Crystal & Symmetry & System & Functional & Remark & Result & measured \\
\hline
Gd$_{4}$Si$_{2}$O$_{7}$S$_{3}$ & I4$_{1}$/amd & - & r²SCAN & - & Gd 5d orbital occupancy per atom 1.4; mean energy of the filled gadolinium 5d states measured from the valence band edge -3.90 eV; Gd 4f orbital occupancy per atom 7.1; mean energy of the filled gadolinium 4f states measured from the valence band edge -4.29 eV; Si 3p orbital occupancy per atom 0.9; mean energy of the filled silicon 3p states measured from the valence band edge -6.19 eV & - \\
Pd$_{4}$NiV$_{5}$ & P4/mmm & - & r²SCAN & - & partial DOS of V 3d states at E$_{F}$ per eV and V atom 1.21; partial DOS of Ni 3d states at E$_{F}$ per eV and Ni atom 0.86; partial DOS of Pd 4d states at E$_{F}$ per eV and Pd atom 0.35 & - \\
TcMg$_{2}$CaN$_{4}$ & Pmn2$_{1}$ & - & r²SCAN & - & average on-site plus induced spin moment μ$_{s}$ per Tc 1 μ_B & - \\
ZrPS & P4/nmm & (100) surface, 7.1 Å film & r2SCAN+SOC & - & γ$_{surf}$ 1.00 J m⁻² & - \\
CaAl2O(BO3)2 & R-3c & Si on B's site & r2SCAN with HSE06 band edges & - & number of unpaired spins in charge state +1 0.00; number of unpaired spins in charge state 0 1; number of unpaired spins in charge state -1 0.00 & - \\
TaBaS$_{3}$ & P6$_{3}$/mmc & (21$\bar{3}$0) slab & r²SCAN & - & work function 3.58 eV & - \\
Bi$_{1.75}$Sb$_{0.25}$Se$_{3}$ & Pnma & random alloy & r2SCAN+rVV10 & - & ΔE$_{mix}$ 0.4 meV per atom; regular solution parameter Ω 0.008 eV per shared site; crystallographic density D$_{x}$ 7.41 g/cc; (V − V$_{Vegard}$)/V$_{Vegard}$ 0.1 % & - \\
smithsonite (ZnCO$_{3}$) & - & self-trapped hole & r²SCAN & - & self-trapping energy E$_{ST}$ 0.37 eV; height of the level above the top of the valence band 1.20 eV; lattice distortion energy 0.83 eV; migration barrier 0.22 eV & - \\
Zn$_{17}$Ba$_{2}$ & R$\bar{3}$m & - & r²SCAN & - & (ρλ)_max (worst transport axis) 21.7 ×10⁻¹⁶ Ω m² & - \\
PdCaTeO$_{6}$ & P$\bar{3}$1c & - & HSE & - & high-frequency dielectric constant ε$_{∞}$ 4.30; optical index n 2.07; birefringence Δn 0.450; R (below E$_{g}$) 0.122; electronic polarizability 14.6 Å³ per formula unit & - \\
BaHfN$_{2}$(001)/SrCN$_{2}$(01$\bar{1}$2) junction & - & - & r2SCAN+rVV10 with HSE06 band edges & - & valence band offset ΔE$_{v}$ (positive if lower in SrCN$_{2}$) 1.85 eV; conduction band offset ΔE$_{c}$ (positive if lower in SrCN$_{2}$) -0.41 eV & - \\
Lu & P6$_{3}$/mmc & - & r2SCAN+SOC & - & volume 28.8 Å3/atom & volume 29.50 Å³/atom (diffraction) \\
alpha-quartz SiO2 & P3221 & S on O's site next to a vacancy of Si & HSE & - & pairing energy (($\mathrm{S_{O}}$-$\mathrm{V_{Si}}$)$^{0}$ formed from $\mathrm{S_{O}}^{0}$ + $\mathrm{V_{Si}}^{0}$, energy released on pairing) 6.76 eV & - \\
C18H13FO2 & P21 & - & r2SCAN+rVV10 shifted to the HSE06 gap & - & direct absorption edge (α = 1 μm⁻¹) 2.87 eV; computed offset of the absorption onset above the band gap 0.03 eV; direct absorption edge (α = 10 μm⁻¹) 3.68 eV; direct-transition absorption coefficient α(589 nm) 0.00 per μm; ideal solar cell efficiency for a 0.5 μm thick absorber with direct absorption only 4.9 % & - \\
Sr2PH & P21/c & - & r²SCAN & - & m*$_{DOS}$ (electrons) 2.4 mₑ; N$_{C}$ (300 K) 9.2e+19 per cm³; ΔE to next CB 0.00 eV; m$_{h}$* 0.89 mₑ; hole density-of-states effective mass 1.2 mₑ; valence-band effective DOS at 300 K 3.2e+19 per cm³ & - \\
C$_{4}$H$_{7}$I$_{2}$NS$_{2}$ & Cc & at 5 GPa & DFT-LDA & doubtful & electron band mass 3.58 mₑ & - \\
MnAg$_{2}$TlBr$_{6}$ & R3 & - & r2SCAN+U+rVV10 & - & electric field gradient (EFG) V$_{zz}$ at thallium nuclei 6.46 ×10²¹ V/m²; Tl quadrupolar asymmetry parameter η$_{Q}$ 0.01; electric field gradient (EFG) V$_{zz}$ at manganese nuclei 0.12 ×10²¹ V/m²; Mn quadrupolar asymmetry parameter η$_{Q}$ 0.17; absolute value of the nuclear quadrupole coupling constant of manganese 0.955 MHz; Mn NQR frequency ν$_{NQR}$ (highest line) 0.285 MHz & - \\
MgSrPO$_{4}$F & C2/c & on the lattice of CaMgPO4F & r²SCAN & - & lowest optical phonon frequency at Γ (imaginary shown as negative) 39.18 cm^-1; average high-frequency dielectric constant 2.656; static refractive index n(0) averaged over directions 1.630 & - \\
Zr$_{3}$Gd$_{4}$O$_{12}$ & P1 & - & r2SCAN and HSE06 & signs depend on the cell's orientation & piezoelectric modulus d$_{11}$ 0.0 pC/N; piezoelectric modulus d$_{12}$ -0.4 pC/N; piezoelectric modulus d$_{13}$ -0.9 pC/N; piezoelectric modulus d$_{14}$ 0.9 pC/N; piezoelectric modulus d$_{15}$ 1.1 pC/N; piezoelectric modulus d$_{16}$ 1.1 pC/N & - \\
TaSr$_{2}$N$_{3}$ & C2/c & point defect $\mathrm{C_{N}}$, site 4e at 0 0.58 0.25, in the growth that favours it most & r2SCAN with HSE06 band edges & further charges may be stable & defect formation energy of the +2 charge state for E$_{F}$ at the valence band edge -0.44 eV; defect formation energy of the +1 charge state for E$_{F}$ at the valence band edge 1.08 eV; defect formation energy of the 0 charge state for E$_{F}$ at the valence band edge 1.79 eV; defect formation energy of the -1 charge state for E$_{F}$ at the valence band edge 2.69 eV & - \\
Li$_{2}$B$_{10}$H$_{10}$ & P6$_{4}$22 & - & r²SCAN & - & frequency of the strongest IR mode 2582 cm^-1; band strength A of the most intense IR absorption 708 km/mol; ΣI_IR 3816 km/mol; highest polar longitudinal optical phonon frequency 2595 cm^-1 & - \\
Au$_{8}$Pt$_{2}$Pd & C2/m & - & r²SCAN & - & NN Pt–Au separation 2.83 Å; shortest Au–Au distance 2.85 Å; NN Pd–Au separation 2.86 Å & - \\
OsB2 & P63/mmc & - & r²SCAN & - & interband part of Im ε(ω) at a photon energy of 0.5 eV 41; interband part of Im ε(ω) at a photon energy of 0.75 eV 34; interband part of Im ε(ω) at a photon energy of 1 eV 19; interband part of Im ε(ω) at a photon energy of 1.25 eV 19; interband part of Im ε(ω) at a photon energy of 1.5 eV 17; interband part of Im ε(ω) at a photon energy of 2 eV 15 & - \\
Au$_{2}$Mn & I4/mmm & (101) slab, terminated by a half layer of Au, with Mn beneath & r²SCAN & - & work function 4.36 eV & - \\
zircon-type ThGeO$_{4}$ & - & (110) slab, terminated by 2 O, with ThGe beneath, from the bulk band edges & r²SCAN & - & surface ionisation energy 7.78 eV & - \\
AuPtF$_{6}$ & C2/c & - & r2SCAN shifted to the HSE06 gap & - & computed offset of the absorption onset above the band gap 0.00 eV; direct absorption edge (α = 10 μm⁻¹) 2.04 eV; ideal solar cell efficiency for a 0.5 μm thick absorber with direct absorption only 22.6 % & - \\
Ca2SiSe4 & Pnma & - & an estimate of Ce³⁺'s light (PBEsol ΔSCF and a learned potential's force constants, scaled to measurement) & - & predicted energy of the 5d–4f luminescence of Ce³⁺ 2.37 eV & - \\
Cu$_{3}$PS$_{4}$ & I$\bar{4}$2m & electrons & r2SCAN+SOC & The undoped crystal's own electrons and holes change the coefficient by 10 μV/K or more up to 10¹⁸ per cm³ at 900 K, and the second set's often at heavier doping and lower temperature too. Those values hang on the gap, and on giving electrons and holes the same relaxation time. r2SCAN usually makes a gap too narrow. HSE06 gives these bands a gap of 2.11 eV & Seebeck coefficient at 900 K and a carrier concentration of 1e+18 cm⁻³ -661 μV K⁻¹; Seebeck coefficient at 900 K and a carrier concentration of 1e+19 cm⁻³ -496 μV K⁻¹; Seebeck coefficient at 900 K and a carrier concentration of 1e+20 cm⁻³ -305 μV K⁻¹; Seebeck coefficient at 900 K and a carrier concentration of 1e+21 cm⁻³ -148 μV K⁻¹ & - \\
Ge2Sb2S5 & P-3m1 & (11-21) surface, ending in S over Ge & r2SCAN+rVV10 & - & work function 4.57 eV & - \\
Mg$_{4}$Te$_{3}$Se & Pm$\bar{3}$m & - & r²SCAN & - & crystallographic density D$_{x}$ 4.65 g/cc; energy relative to the most stable decomposition products 97 meV per atom; cohesive energy E$_{c}$ 3.09 eV atom⁻¹ & - \\
Sc8Ge3SiTe4 & R-3m & - & r²SCAN & metallic, and in good metals electrons carry most of the heat & B/G 1.60; speed of sound (longitudinal) 5.15 km s⁻¹; transverse speed of sound 3.00 km s⁻¹; average speed of sound 3.33 km s⁻¹; Debye temperature T$_{D}$ 347 K; minimum phonon thermal conductivity 0.76 W/(m K) & - \\
Nb2Co3Ir & P63/mmc & - & r2SCAN+SOC & - & magnetic anisotropy constant K -7.12 MJ/m³; magnetocrystalline anisotropy energy -1.2 meV per magnetic atom & - \\